* RbPrS2 in R-3m: r2SCAN+rVV10 isochoric specific heat at 298 K 0.326 J/(g K)
* Cs1 I3 Ni1 in P6_3/mmc: r2SCAN+U+rVV10 mean phonon frequency (Cs) 45 cm-1, mean phonon frequency (Ni) 133 cm-1, mean phonon frequency (I) 76 cm-1
* Zn2P4O12·8H2O in P-1: r2SCAN elastic constant (C11) 74.6 GPa, elastic constant (C12) 27.7 GPa, elastic constant (C13) 20.9 GPa, elastic constant (C22) 59.1 GPa, elastic constant (C23) 33.3 GPa, elastic constant (C33) 55.2 GPa
* CrPSe2S2 in C2/m: r2SCAN+rVV10 and HSE06 strongest infrared line 422 cm-1, strongest infrared line's intensity 557 km/mol, total infrared intensity 1586 km/mol, highest polar longitudinal frequency 600 cm-1
* Cs2 Se8 U3 in C2/m: r2SCAN+rVV10 hole mass (along b) 0.44 m_e, hole mass (along c) 19 m_e
* Pm-3m Cu3Au(111) on P-3c1 Mg4Ta2O9(0001): r2SCAN+rVV10 with HSE06 band edges (remark: this method failed a lab check: a barrier's change between two metals on one substrate) electron barrier 3.66 eV, hole barrier 2.22 eV
* Li1 N2 P1 in I-42d: r2SCAN+rVV10 energy of formation -1.01 eV per atom
* c-Hf3N4, Sc_Hf: HSE06 transition level above valence band (0/-1) 0.00 eV, transition level below conduction band (0/-1) 1.95 eV
* Cl1 In1 S4 Sb2 in C2/m: HSE06 lattice constant a 20.453 Å, lattice constant c 11.926 Å, cell angle β 119.90 degrees [experiment: a = 19.877, b = 3.852, c = 11.484 Å (293 K, X-ray diffraction, on the paper's own axes)]
* alpha-Al2O3 in R-3c, La_Al–C_Al: HSE06 (remark: C_Al–La_Al(-4) has rearranged away from the named sites; the host may rearrange around C_Al–La_Al(-4); C_Al–La_Al(-4) may not be converged) net spin moment (charge -4) 1 μB
* Ag4 Te4 Ti1 in I-42m, (110) biaxial strain, ε = -1.5%: r2SCAN lowest optical phonon at the zone centre (negative if imaginary) 28.22 cm⁻¹, mean electronic relative permittivity 9.427, long-wavelength refractive index (mean over directions) 3.070
* Sc7 Si2 Te2 in Imm2: r2SCAN energy of formation -0.87 eV per atom
* Ag3 Pt1 in Pm-3m: WC (remark: doubtful: it includes the strain energy of another functional's geometry) energy of formation 0.01 eV per atom
* C10H18O4Pb in P-1, p-type carriers: r2SCAN with spin–orbit coupling Seebeck coefficient at 600 K (doping 1e+18 per cm³) 714 μV/K, Seebeck coefficient at 600 K (doping 1e+19 per cm³) 516 μV/K, Seebeck coefficient at 600 K (doping 1e+20 per cm³) 317 μV/K, Seebeck coefficient at 600 K (doping 1e+21 per cm³) 113 μV/K
* Ga1 Nb1 O6 Sr2 in I4/m: r2SCAN mean on site force constant (Sr) 102 N/m, mean on site force constant (Ga) 261 N/m, mean on site force constant (Nb) 503 N/m, mean on site force constant (O) 193 N/m
* SrCuTeF in P4/nmm, electrons: HSE06 with spin–orbit coupling highest power factor over relaxation time (with a coefficient of at least 100 microvolt per K, 300 K) 3.2 ×10¹⁰ W/(m K² s), highest power factor over relaxation time (with a coefficient of at least 100 microvolt per K, 600 K) 17 ×10¹⁰ W/(m K² s)
* rhombohedral Se in R-3, pressurized to 4.5 GPa: rev-vdW-DF2 mean electron mass 0.13 electron masses
* Au1 Bi1 Ca4 O1 in I4mm: r2SCAN+rVV10 states at the Fermi level per eV per atom of its element (Ca 3d) 0.22, states at the Fermi level per eV per atom of its element (Au 5d) 0.010, states at the Fermi level per eV per atom of its element (Bi 6s) 0.014, states at the Fermi level per eV per atom of its element (Bi 6p) 0.066, states at the Fermi level per eV per atom of its element (O 2p) 0.015
* Ag2TeCl6 in R-3: r2SCAN+rVV10 distance to the next valence band 0.03 eV
* Be4 Cd1 Te5 in I-4m2: r2SCAN and r2SCAN+rVV10 highest polar longitudinal frequency 504 cm-1
* Ca2RhAuN in P4/mmm: r2SCAN plasma frequency 4.96 eV, rms Fermi velocity 7.16 ×10⁵ m/s, resistivity times mean free path 15.0 ×10⁻¹⁶ Ω m², lowest plasma frequency 2.87 eV, highest plasma frequency 7.57 eV, resistivity times mean free path along best axis 6.68 ×10⁻¹⁶ Ω m²
* Ge4Se3S in P-1, (001) surface: r2SCAN+rVV10 surface energy 0.25 J/m²
* Mg2Mo3O8 in P63mc, interstitial H, in the growth that favours it most: r2SCAN with HSE06 band edges formation energy with Fermi level in mid gap 0.83 eV
* Ge1 Li2 Te4 Zr1 in P2/m: r2SCAN+rVV10 quadrupole coupling size (Ge) 8.85 MHz, highest NQR line (Ge) 1.47 MHz
* AuRhSe2 in R-3m: r2SCAN mean electron mass 0.28 electron masses
* Cl1 Hg1 in I4/mmm: MS2 (remark: without LO-TO splitting) top optical phonon 275 cm⁻¹ [experiment: highest zone-centre phonon = 270 cm⁻¹ (A1g symmetric Hg-Cl stretch, Raman)]
* BaTiO3/Ba0.5Ca0.5TiO3 heterojunction, coherently strained to (001)-oriented Ba0.5Ca0.5TiO3: a dielectric-dependent hybrid with spin–orbit coupling hole barrier from the first layer into the second 0.111 eV, computed first layer's gap 3.20 eV, computed second layer's gap 3.39 eV
* Ge1 Li1 Ni1 O4 in Imma: r2SCAN+U Curie temperature 50 K, mean field temperature 63 K, Curie Weiss temperature 63 K, magnon bandwidth 61 meV, spin wave stiffness 141 meV Å², exchange stiffness 0.84 pJ/m
* C2H6O2S in Cmcm: r2SCAN+rVV10 hole mass (along c) 1.2 m_e, hole mass (along b) 5.3 m_e, hole mass (along a) 8.4 m_e
* K2 Pd3 Te4 in Fmmm: HISS computed smallest direct gap 1.241 eV
* Ba1 F6 Sn1 in R-3: r2SCAN mean phonon frequency (Ba) 92 cm-1, mean phonon frequency (Sn) 220 cm-1, mean phonon frequency (F) 291 cm-1
* Al1 Bi1 O3 in R3m: r2SCAN mean electron mass 0.34 electron masses